Computed values

At the r2SCAN level, RuZrNbC in No. 187 (at the lattice parameters of NbMoRuC) shows an electronic DOS in a window of about ±0.2 eV centered on the Fermi energy of 0.524 states/eV per atom.
According to r2SCAN, MgCu3S8 in No. 4 (wavelength: 633, thickness: 10) has an a* of -6, a CIE b* of -17, a C*ab of 18, a solar-weighted absorptance of a planar surface of 60 %, a visible light transmittance of a film 10 nm thick of 81 % and a width of the hyperbolic energy window of 0.00 eV.
According to r2SCAN, GdKSiTe4 in No. 62 has a total magnetic moment per atom of 0.00 μ_B/atom.
Measurements on unstrained LiKSe (P4/nmm) find a volume of 24.62 Å³/atom (diffraction). According to AM05, LiKSe in No. 129 ((110) in-plane biaxial strain of +1.5%) has an average volume per atom of 25.0 Å^3/atom.
At the PBEsol level, lithium calcium orthosilicate in No. 121 shows a GH of 55.93 GPa, an isotropic Young's modulus in the Voigt–Reuss–Hill (VRH) scheme of 141.1 GPa, a C11 of 226.8 GPa, a C12 of 48.77 GPa and a C13 of 73.02 GPa.
At the PBEsol level, AgOsSc2 in No. 225 shows a ρ_max/ρ_min over crystal directions of 1.00, a minimum eigenvalue of the electron-phonon resistivity tensor ρe-ph at room temperature of 8.94 μΩ·cm, a ρ(300 K) for 8 nm × 8 nm wire of 16.0 μΩ·cm, a Drude transport lifetime τtr at room temperature of 19.8 fs, a Drude plasma frequency ωp from PBEsol of 5.26 eV and a ρph(77 K) from Ziman's resistivity formula of 1.33 μΩ·cm.
At the an optimally tuned hybrid (PBE-based, with a spin-orbit correction) level, rhombohedral yttrium oxide fluoride shows a theoretical band gap indirectness (E_dir − Eg) from the optimally tuned hybrid of 0.00 eV.
In experiments on HgTe (F-43m), the volume is 33.70 Å³/atom (diffraction). At the PET-OMAD-S (machine-learned potential) level, HgTe in F-43m shows an average volume per atom of 34.7 Å^3/atom.